{"compound": "CH7F5N6O2S", "space_group": "P-1", "system": "at 1 GPa", "method": "HSE06+D3(BJ)", "calculated energy gap [eV]": 4.97}
{"compound": "ZrS2Br2", "space_group": "P-1", "method": "HSE", "calculated energy gap [eV]": 2.26}
{"compound": "Ba2AgCuAs2", "space_group": "P-6m2", "method": "HSE", "calculated energy gap [eV]": 0.59}
{"compound": "C18H24MgN2O10", "space_group": "P-1", "method": "r2SCAN+rVV10", "calculated energy gap [eV]": 3.43}
{"compound": "CdTe (cadmium telluride)", "space_group": "R3m", "method": "DSH", "calculated energy gap [eV]": 1.82, "experiment": "CdTe (F-43m): band gap 1.51 eV (single crystal, 300 K, optical absorption)"}
{"compound": "ordered AlSb0.5P0.5", "space_group": "I-42d", "system": "at 2 GPa", "method": "DD-PBE0", "calculated energy gap [eV]": 1.22}
{"compound": "ordered Hg0.5Zn0.5SiAs2", "space_group": "I-4", "method": "QSGW", "calculated energy gap [eV]": 1.85}
{"compound": "LiAgPuBr6", "space_group": "P-31c", "method": "r2SCAN+U", "calculated energy gap [eV]": 0.67}
{"compound": "MgFe2O4 (magnesium ferrite)", "space_group": "Cmcm", "method": "GW (G0W0 from r2SCAN)", "calculated energy gap [eV]": 2.05}
{"compound": "Ga4SnSb2Se", "space_group": "I-42m", "method": "HSE", "calculated energy gap [eV]": 0.59}
{"compound": "Pb4(CO3)Cl6·H2O", "space_group": "P2_1/m", "method": "HSE", "calculated energy gap [eV]": 4.55}
{"compound": "cubic perovskite barium ruthenate", "space_group": "Pm-3m", "method": "HSE", "calculated energy gap [eV]": 0.00}
{"compound": "MnPd2Al", "space_group": "I4/mmm", "method": "PBEsol+DMFT", "calculated energy gap [eV]": 0.00}
{"compound": "CdZnTe2", "space_group": "I-42d", "method": "r2SCAN+rVV10", "calculated energy gap [eV]": 1.45}
{"compound": "AlW(PO4)3", "space_group": "R-3", "method": "r²SCAN", "calculated energy gap [eV]": 2.75}
{"compound": "SrCoCuZn", "space_group": "R3m", "method": "GGA-PBEsol", "calculated energy gap [eV]": 0.00}